First-principles data

Tl2P2S6 (space group Immm) by DFT-r2SCAN -> band-gap shift per unit pressure -63.8 meV/GPa, calculated dE_g/d ln V 0.96 eV, calculated rate of change of the minimum vertical gap with the natural logarithm of volume 0.92 eV, B 15.1 GPa
TaS2 (space group P-3m1), on the lattice of TaSe2 by rev-vdW-DF2 (remark: without LO-TO splitting) -> highest Γ-point phonon frequency 344 cm⁻¹; vs observed: unstrained TaS2 (2H, P63/mmc): highest zone-centre phonon = 400 cm⁻¹ (Raman spectroscopy)
tetragonal KNaO (space group P4/nmm), mobile electrons by r2SCAN with spin–orbit coupling -> maximum power factor per unit relaxation time (PF/τ) at 300 K 2.6 ×10¹⁰ W/(m K² s), maximum power factor per unit relaxation time (PF/τ) at 600 K 7.1 ×10¹⁰ W/(m K² s), maximum power factor per unit relaxation time (PF/τ) at 900 K 13 ×10¹⁰ W/(m K² s)
NpH2 (space group Fm-3m) by DFT-r2SCAN -> magnetic moment 0.0 μ_B/atom
BiSb2 (space group Cm) by DFT-HSE06 -> calculated bandgap in the monolayer limit 1.50 eV
monoclinic AlBr4Tl (space group P2/c) by r2SCAN+rVV10 -> thallium 6s occupation number per atom 2.0, Tl 6s-band center vs. VBM (occupied states) -2.98 eV, thallium 6p occupation number per atom 0.7, aluminum 3p occupation number per atom 1.6, bromine 4p occupation number per atom 5.4, Br 4p-band center vs. VBM (occupied states) -1.49 eV
monoclinic CuScSe3Tl (space group P21/m) by r2SCAN+rVV10 -> calculated band-gap energy (incl. SOC) 0.00 eV
(100)-oriented tetragonal Fe2Si2U surface (space group I4/mmm), 3.9 Å film by vdW-DF-cx+SOC -> DOS near EF (about ±0.2 eV) 0.888 states/eV per atom, maximum spin magnetic moment on a single atom 0.000 Bohr magnetons
Pb3Sn2Se4Te (space group R3m) by HSE03 -> cell volume per atom 30 Å³/atom
orthorhombic Ga2PdY (space group Cmcm) by DFT-r2SCAN -> root-mean-square displacement of yttrium atoms along a at 298 K 0.080 angstrom, u_rms(Y) along b at 298 K 0.081 angstrom, root mean square atomic displacement (Y, ∥ c, 298 K) 0.086 angstrom, root-mean-square displacement of palladium atoms along a at 298 K 0.078 angstrom, u_rms(Pd) along b at 298 K 0.081 angstrom, root mean square atomic displacement (Pd, ∥ c, 298 K) 0.091 angstrom
Ag2In (space group C2/c) by DFT-PBEsol -> DOS near EF (about ±0.2 eV) 0.296 states/eV per atom, directionally averaged bare plasma frequency 7.686 eV, ρ0λ averaged over transport directions 10.28 10⁻¹⁶ Ω m²
pyrochlore Cd2O7Ta2 by DFT-r2SCAN -> calculated smallest valence-to-conduction band separation at the same k-point 3.08 eV, calculated band-gap energy (incl. SOC) 2.63 eV; vs observed: band gap = 3.35 eV